r2SCAN+rVV10 predicts that amorphous Ta$_{0.6}$Nb$_{0.33}$Zr$_{0.07}$O$_{x}$ (remark: a learned potential made the glass; this method failed its lab check; its conductivities tend to be low) has a vibrational thermal conductivity at 100 K in the Allen–Feldman model of 0.356 W m⁻¹ K⁻¹, a vibrational thermal conductivity at 150 K in the Allen–Feldman model of 0.479 W m⁻¹ K⁻¹, a vibrational thermal conductivity at 200 K in the Allen–Feldman model of 0.567 W m⁻¹ K⁻¹, a vibrational thermal conductivity at 250 K in the Allen–Feldman model of 0.630 W m⁻¹ K⁻¹, a vibrational thermal conductivity at 400 K in the Allen–Feldman model of 0.740 W m⁻¹ K⁻¹ and a vibrational thermal conductivity at 500 K in the Allen–Feldman model of 0.776 W m⁻¹ K⁻¹.

Experiment gives Ru2B3 (P63/mmc) a volume of 9.36 Å³/atom (diffraction). r2SCAN gives Ru2B3 in P63/mmc a volume per atom of 9.3 A^3/atom.

r2SCAN+SOC predicts that hole transport in SrLiAs in Pnma has a thermopower S with 1e+18 carriers/cm³ at room temperature of 407 μV/K, a thermopower S with 1e+19 carriers/cm³ at room temperature of 224 μV/K, a thermopower S with 1e+20 carriers/cm³ at room temperature of 97 μV/K and a thermopower S with 1e+21 carriers/cm³ at room temperature of 38 μV/K.

HSE06 gives the (103) face of BiMnBaF in P4/nmm (Ba termination above MnBiF, from the bulk band edges) a surface EA of 2.24 eV.

r2SCAN predicts that Rh$_{6}$LaGeSi$_{3}$ in P-6m2 has a lightness (L*) of 78, a CIELAB red-green coordinate a* of 1, a b* value of 4 and a CIELAB chroma of 4.

r2SCAN+rVV10 predicts that Al$_{2}$GaV in I4/mmm has a density of 5.06 g/cm³, a decomposition energy (negative if stable) of -1 meV/atom, a cohesion energy of 4.18 eV per atom and an electronic DOS g(E$_{F}$) of 0.13 per eV per atom.

vdW-DF-C09 gives MoTi$_{2}$Se$_{2}$Te$_{4}$ in P3m1 a calculated band gap of 0.00 eV.

r2SCAN predicts that the (010) face of Na$_{2}$ZnO$_{4}$H$_{4}$ in P2$_{1}$/c (H termination above Na, H (out of OH$_{2}$), O, OH (out of OH$_{2}$) and OH) has an E$_{surf}$ of 0.46 J m⁻².

MACE-MPA-0 (machine-learned potential) gives the (311) surface of diamond cubic Si in Fd-3m (6.6 Å film, hydrogen-capped) a γ (relative to bulk and molecular H$_{2}$) of 0.352 J m⁻².

r2SCAN gives PbCa$_{7}$O$_{8}$ in Fm-3m a magnetic moment of 0.00 μB per atom.

HSE06 gives the (111) face of SnCa$_{2}$O$_{2}$S$_{2}$ in C2/m (O termination above S, from the bulk band edges) a surface EA of 2.41 eV.

r2SCAN gives WNa$_{4}$O$_{2}$N$_{2}$ in P-1 an average volume of sodium atoms by Bader partitioning of 9.2 Å3, an average volume of tungsten atoms by Bader partitioning of 13.2 Å3, an average volume of oxygen atoms by Bader partitioning of 19.9 Å3 and an average volume of nitrogen atoms by Bader partitioning of 22.5 Å3.

r2SCAN predicts that BiAu$_{6}$Pd$_{2}$ in C2/m has an average volume of palladium atoms by Bader partitioning of 16.5 Å3, an average volume of gold atoms by Bader partitioning of 18.3 Å3 and an average volume of bismuth atoms by Bader partitioning of 19.2 Å3.

PBEsol gives Cu$_{4}$TlRbCl$_{4}$I$_{2}$ in Pm (remark: doubtful: two programs disagree under PBEsol) a hole conductivity effective mass (directional harmonic mean) of 7.146 mₑ.

r2SCAN predicts that Al$_{3}$Pd$_{12}$Mg in P4/mmm has an unscreened intraband plasma energy of 4.85 eV, a lowest unscreened intraband plasma energy over electric-field directions of 4.38 eV, a plasmonic quality factor −ε$_{1}$/ε$_{2}$ at 633 nm of 0.09, a solar absorptivity of the opaque material of 35 %, a daylight transmission at 10 nm thickness of 18 % and a hyperbolic bandwidth of 0.00 eV.

r2SCAN+rVV10 gives HgTlF$_{6}$ in P-1 a calculated band gap of 0.79 eV.

r2SCAN predicts that Ag4Au3 in Immm has a volume per atom of 17.4 A^3/atom.

r2SCAN predicts that InGaF4 in C2/m has an average volume of indium atoms by Bader partitioning of 26.6 Å3, an average volume of gallium atoms by Bader partitioning of 6.5 Å3 and an average volume of fluorine atoms by Bader partitioning of 13.5 Å3.

r2SCAN gives Ti2TaFe3 in P4/mmm an ε$_{2}$^inter(3 eV) of 24 and an ε$_{2}$^inter(5 eV) of 14.

r2SCAN+rVV10 gives BiCsCl$_{14}$ in P1 an elastic tensor component C$_{45}$ of -0.1 GPa, an elastic tensor component C$_{46}$ of -0.3 GPa and an elastic tensor component C$_{56}$ of 0.0 GPa.

r2SCAN predicts that TiV2PtN in P4/mmm has a nitrogen 2p occupation number per atom of 4.2 and a centre of gravity of the occupied N 2p states with respect to the Fermi energy of -5.82 eV.

r2SCAN gives Zn$_{4}$Pd$_{2}$Y in P4$_{2}$/mnm a C$_{abs}$/V of a small sphere in water (400–700 nm) of 20 μm²/μm³ and a C$_{abs}$/V of a small sphere in water (700–1350 nm) of 4.7 μm²/μm³.

r2SCAN+rVV10 predicts that PtPdSe$_{4}$ in P2/m has an average volume of palladium atoms by Bader partitioning of 15.9 Å3, an average volume of platinum atoms by Bader partitioning of 17.9 Å3 and an average volume of selenium atoms by Bader partitioning of 22.0 Å3.

r2SCAN+rVV10 predicts that Sr$_{4}$Sb$_{3}$ in I-43d has an absolute value of eQV_zz/h at the antimony nucleus of 61.9 MHz and a highest pure quadrupole resonance frequency of antimony of 18.6 MHz.